First-principles data

Mg2Cd4TeSSe4 (C2/m)
functional: HSE06
computed bandgap: 0.34 eV

HfSn2S2Se4 (P3m1)
functional: r2SCAN+D3(BJ)
cell volume per atom: 24.9 Å3/atom

Er2P3N7 (P-42_1m)
functional: r²SCAN
dNN(P–N): 1.57 Å
dNN(Er–N): 2.34 Å

Sn3As4 (P-43m)
functional: r2SCAN and r2SCAN+rVV10
remark: signs depend on the cell's orientation
electronic part of the linear electro-optic coefficient r41: -4.89 pm/V

spinel tricobalt tetraselenide (Fd-3m)
functional: r²SCAN
ΔHf: -0.34 eV/atom
measured: Co0.75Se (alloy, γ): formation enthalpy -71.4 kJ/mol (873 K result recalculated to 298 K with estimated heat capacity, isopiestic vapour pressure)

WC(11-20) (P-6m2) on a ScTaO4(010) (P2/c) substrate
functional: r2SCAN+rVV10 with HSE06 band edges
remark: this method failed a lab check: a barrier's change between two metals on one substrate
Schottky barrier Φn: 1.27 eV
Schottky barrier Φp: 4.52 eV

La5ZnSe4 (I4/m)
functional: r2SCAN+rVV10
bulk resistivity times mean free path along the axis where the product is largest: 43.9 ×10⁻¹⁶ Ω m²

cubic Laves phase HfCo2
functional: r²SCAN
ΔHf: -0.28 eV/atom
measured: formation enthalpy -118 kJ/mol (by direct synthesis calorimetry)

TlEuMo2O8(101) surface (P4/nnc), outermost layer half a plane of Tl, subsurface O
functional: r²SCAN
direction-averaged surface stress (tensile positive): 0.9 N/m

MgCdSb2 (P2_1/c)
functional: r2SCAN+rVV10
computed bandgap: 0.72 eV

glassy HfO2, Ge substituting for Hf, mean over sites
functional: r²SCAN
remark: the same calculation in HSE06 failed its lab check; a learned potential made the glass
(1+/0) CTL above the VBM: 0.23 eV
(0/1-) CTL above the VBM: 3.08 eV
(1-/2-) CTL above the VBM: 2.11 eV
(0/2-) CTL above the VBM: 2.60 eV

half-Heusler LiAlSi
functional: r²SCAN
remark: without LO-TO splitting
maximum zone-center phonon frequency (no LO-TO splitting): 375 cm⁻¹

AgMg2AlSe4 (I-42m), Al antisite on the Mg site, in the growth that favours it most
functional: r2SCAN+rVV10 with HSE06 band edges
defect formation enthalpy with the Fermi energy at midgap: 0.36 eV

BaAu2SnS4 (C222_1), Al substituting for Sn
functional: r2SCAN+rVV10 with HSE06 band edges
(0/1-) CTL above the VBM: 0.05 eV
(0/1-) CTL below the CBM: 1.43 eV

PrAgPb (P6_3mc)
functional: r²SCAN
real part ε1 of the complex permittivity for 633 nm light: 2.7
ε2 at 633 nm: 27

C10H19Cl2N5O2 (P-1)
functional: r2SCAN+rVV10
average Bader charge of C: 0.60 e
average Bader charge of H: 0.24 e
average Bader charge of O: -1.26 e
average Bader charge of N: -1.31 e
average Bader charge of Cl: -0.77 e

SrAuScTe3 (Pnma)
functional: r2SCAN+rVV10
magnitude of the Sc quadrupole coupling constant: 7.21 MHz
highest NQR transition frequency for Sc: 1.53 MHz

NbRh (Pmma), Hf substituting for Nb (site 2 of 2), 1 in 12
functional: LDA
electronic density of states near the Fermi level (within about 0.4 eV): 0.904 states/eV per atom

KLiCdS2 (P3m1)
functional: r²SCAN
elastic constant C11: 68.4 GPa
elastic constant C12: 25.1 GPa
elastic constant C13: 21.9 GPa
elastic constant C33: 58.6 GPa
elastic constant C44: 22.3 GPa
elastic constant C14: 5.0 GPa

Sr2Ir4SnGe3 (P-4m2)
functional: r²SCAN
ΔHf: -0.61 eV/atom

hexagonal GST124
functional: r2SCAN+rVV10
cell volume per atom: 31.0 Å3/atom

Cs3RuF7 (P4/mbm), 99Ru Mössbauer parameters
functional: r²SCAN
chemical isomer shift of Ru relative to ruthenium metal: -0.32 mm/s
quadrupolar coupling constant at the Ru nucleus: 1.99 mm/s
Vzz at the Ru nucleus: 25.6 ×10²¹ V/m²
electric field gradient asymmetry η at the ruthenium nucleus: 0.05

Li3Sc2NpS6 (C2/m)
functional: r2SCAN shifted to the HSE06 gap
n(589 nm) nearly ⊥ ab: 2.46
refractive index at 589 nm for light polarized at 15° to a: 3.12
refractive index at 589 nm in a direction 16° from the b axis: 3.04

ScMn2Si2 (I4/mmm), on the lattice of ErMn2Si2
functional: PBEsol
lowest zone-center optical phonon frequency (negative if imaginary): 161.4 cm⁻¹